DFT results

crystal; symmetry; case; functional; remark; result; measured
Ho2O3; Ia-3; (110) surface, ending in Ho over Ho3O6, from the bulk band edges; hybrid DFT (HSE06); 4f levels left out; surface electron affinity (EA) 0.31 eV; -
Mg3Ag2Au; P4/mmm; -; DFT (r2SCAN); -; E_form -0.35 eV/atom; -
Zr2PdPt3Si4; P-4m2; -; DFT (r2SCAN); -; bulk elastic modulus 189 GPa; -
cubic CdTe (110)/tetragonal Cu2S (101), lattice match 2; -; -; r2SCAN+rVV10; -; "work of separation W_sep 0.413 J m-2; shortest nearest-neighbour distance across the interface 2.51 Å; dipole potential step across the interface -0.710 eV"; -
Cd5SSe3Te; R3m; under uniaxial strain of +2.4% in the [11-20] direction; PET-MAD-S 1.6 (machine-learned potential); -; "E_strained − E_unstrained 2.182 meV per atom; uniaxial normal stress (compression negative) 0.991 GPa"; -
amorphous Al0.7Y0.3O1.5 on monolayer WSe2; -; -; r2SCAN with hybrid band edges; "a learned potential made the glass; this method failed its lab check"; "conduction band offset (CBO, barrier for electrons) 1.811 eV; valence band offset (VBO, barrier for holes) 3.004 eV"; -
Sc4NiCd3; P4/mmm; -; DFT (r2SCAN); -; net magnetization 0.00 Bohr magnetons per atom; -
Nb3TaRu4; P4/mmm; -; DFT (r2SCAN); -; "density of states N(E) averaged over approximately EF ± 0.2 eV 0.832 states/eV per atom; Voigt–Reuss–Hill shear modulus 81.52 GPa; Young's modulus (Voigt–Reuss–Hill average) 219.9 GPa; C11 421.1 GPa; C12 138.4 GPa; C13 175.5 GPa"; -
KPb2InCl6; R3; -; r2SCAN+SOC; -; "valence-band spin splitting 0.00 meV; energy separation of the spin-split conduction bands 390 meV; conduction-band spin-splitting constant α 1.5 eV Å"; -
UIrAl; P-62m; -; DFT (r2SCAN); -; net magnetization 0.68 Bohr magnetons per atom; net moment = 0.32 μB/atom (at a low temperature, by magnetisation measurements, on a single crystal)
Ce2SiO4Te; Pbcm; -; r2SCAN+U; -; "per-atom electron population of the occupied O(2p) states 5.0; normalized first moment of the occupied O 2p projected density of states about the VBM -4.86 eV; per-atom electron population of the occupied Te(5s) states 1.7; normalized first moment of the occupied Te 5s projected density of states about the VBM -10.28 eV; per-atom electron population of the occupied Te(5p) states 4.6; normalized first moment of the occupied Te 5p projected density of states about the VBM -1.61 eV"; -
brannerite-type ZnV2O6; C2/m; holes; r2SCAN+SOC; -; "Seebeck coefficient at room temperature and a carrier concentration of 1e+18 cm⁻³ 624 uV/K; Seebeck coefficient at room temperature and a carrier concentration of 1e+19 cm⁻³ 426 uV/K; Seebeck coefficient at room temperature and a carrier concentration of 1e+20 cm⁻³ 234 uV/K; Seebeck coefficient at room temperature and a carrier concentration of 1e+21 cm⁻³ 82 uV/K"; -
SiSSe; Cmmm; at 2 GPa; rev-vdW-DF2; -; minimum optical phonon frequency ω_min at the Γ point (imaginary modes negative) 59.62 cm-1; -
Sc4Mg; I4/mmm; -; DFT (r2SCAN); -; "dip position in the reflection spectrum 400 nm; reflectivity at the dip 42 %"; -
Ba5Ag2Bi; I4/mcm; -; DFT (r2SCAN); -; "electric field gradient Vzz at Ag -5.78 ×10²¹ V/m²; EFG asymmetry parameter η at the Ag site 0.44; electric field gradient Vzz at Bi -3.28 ×10²¹ V/m²; EFG asymmetry parameter η at the Bi site 0.47; abs(CQ) for Bi 33.5 MHz; position of the highest-frequency peak in the bismuth NQR spectrum 5.48 MHz"; -
Cs2NaVF6; C2/m; -; r2SCAN+U; -; "shear elastic modulus 18.4 GPa; E-modulus 47.6 GPa; Poisson's ratio 0.30; calculated density 4.38 g cm⁻³; K 38.8 GPa; Ranganathan–Ostoja-Starzewski anisotropy index 0.10"; -
Nb4SiTe4; Pbam; -; hybrid DFT (HSE06); -; calculated electronic band gap Eg with SOC included 0.09 eV; -
Ba2WO3F4; Cc; point defect H_i; r2SCAN with HSE06 band edges; -; "number of unpaired spins in charge state +1 0.00; number of unpaired spins in charge state 0 1"; -
Rh2PdZn4; I4/mmm; -; DFT (r2SCAN); -; "width of the hyperbolic region 0.00 eV; mean imaginary part of the interband dielectric function from 800 to 2500 nm 29"; -
MgY2Cd4; C2/m; -; PET-MAD-S 1.6 (machine-learned potential); -; Debye temperature ΘD from the average sound velocity 223.3 K; -
K2BaZn2Se4; C2/m; -; r2SCAN+rVV10; -; "E above hull 49 meV per atom; cohesion energy 3.38 eV/atom; calculated density 4.02 g cm⁻³"; -
Zn2GeAs4; Pnma; -; DFT (r2SCAN); -; "per-axis rms displacement of Zn atoms from equilibrium at 0 K 0.049 Å; per-axis rms displacement of Ge atoms from equilibrium at 0 K 0.041 Å; per-axis rms displacement of As atoms from equilibrium at 0 K 0.042 Å"; -
La6Sn2SbSe3; C2/m; -; r2SCAN+rVV10; -; "electric field gradient Vzz at Sn 0.52 ×10²¹ V/m²; EFG asymmetry parameter η at the Sn site 0.15; electric field gradient Vzz at Sb 2.66 ×10²¹ V/m²; EFG asymmetry parameter η at the Sb site 0.49; abs(CQ) for Sb 34.9 MHz; position of the highest-frequency peak in the antimony NQR spectrum 10.0 MHz"; -
BaPtBr5; C2/c; -; r2SCAN+rVV10; -; "Ba 5d partial density of states at the Fermi level per eV per Ba atom 0.001; Pt 5d partial density of states at the Fermi level per eV per Pt atom 0.085; Br 4p partial density of states at the Fermi level per eV per Br atom 0.021"; -
Ag3InAl2Se6; I-4; (110) slab, outermost layer Se, subsurface Ag3Al3Se4 and, on the other side, outermost layer 3 Se, subsurface Ag3In2Al; r2SCAN+rVV10; -; "γ_avg 0.51 J m-2; mean tensile surface stress averaged over in-plane directions 0.7 N/m"; -
Mo3W3Ge2; R-3; 2 + 2 superlattice; PBEsol+DMFT; -; "largest long-lived d-shell local moment in the paramagnetic state 0.000 Bohr magnetons; maximum equal-time d-shell moment 1.738 Bohr magnetons; quasiparticle mass enhancement 1/Z 1.054"; -
Mg2CdZnO4; I-42m; -; DFT (r2SCAN); signs depend on the cell's orientation; "linear electrooptic coefficient r41 (electronic only) -1.63 pm/V; linear electrooptic coefficient r63 (electronic only) -1.58 pm/V"; -
K2PbSnAs2; P3m1; -; PET-OMat-S (machine-learned potential); -; "C44 11.57 GPa; νH 0.260; isotropic aggregate VP 2.840 km s⁻¹; aggregate shear-wave velocity VS 1.617 km s⁻¹; Debye temperature ΘD from the average sound velocity 165.5 K"; -
Ba10Cu5O17; P-1; -; DFT (r2SCAN); -; bulk elastic modulus 85 GPa; -
Sn5AsP4; Immm; -; DFT (r2SCAN); -; "L* value 86; a* coordinate in CIELAB color space -2; CIE b* -3; chroma C* 3"; -
La3Rh7Pd2; R-3m; -; DFT (r2SCAN); -; "mean Bader charge on lanthanum atoms 1.49 e; mean Bader charge on rhodium atoms -0.53 e; mean Bader charge on palladium atoms -0.38 e"; -
Bi2AmO4Br; P4/mmm; -; DFT (r2SCAN); -; "per-atom electron population of the occupied Bi(6s) states 1.7; Bi 6s-band center vs. EF (occupied states) -10.07 eV; per-atom electron population of the occupied Bi(6p) states 1.4; Bi 6p-band center vs. EF (occupied states) -5.22 eV; per-atom electron population of the occupied Am(6d) states 1.1; Am 6d-band center vs. EF (occupied states) -4.80 eV"; -